First-principles data

Compound, Space group, Functional, Result, experiment
MgRb2S6U2, "C2/m, monoclinic", HSE06, computed least direct gap 2.31 eV, -
C9H13NO3, "P-1, triclinic", r2SCAN+rVV10, computed least direct gap 4.95 eV, -
CuBO2, I-42d, HSE06, computed least direct gap 3.10 eV, -
O9Pb3TiZr2, "Cm, monoclinic", HSE06, computed least direct gap 4.10 eV; computed band gap with spin-orbit coupling 3.51 eV; computed least direct gap with spin-orbit coupling 3.81 eV, -
Ca6Co3O12Rh, "P-1, triclinic", HSE06, computed least direct gap 0.89 eV, -
NaNbO3, "Pna21, orthorhombic", HSE06, computed least direct gap 3.88 eV; computed band gap with spin-orbit coupling 3.88 eV, "NaNbO3 (Pbcm): smallest direct gap 4.45 eV (295 K, spectroscopic ellipsometry), band gap 3.4 eV (photoconductivity)"
BiCuNiO4, Imma, HSE06, computed least direct gap 0.38 eV, -
Bi4SSe5, "C2/m, monoclinic", r2SCAN+rVV10, computed least direct gap 0.50 eV; computed band gap with spin-orbit coupling 0.00 eV, -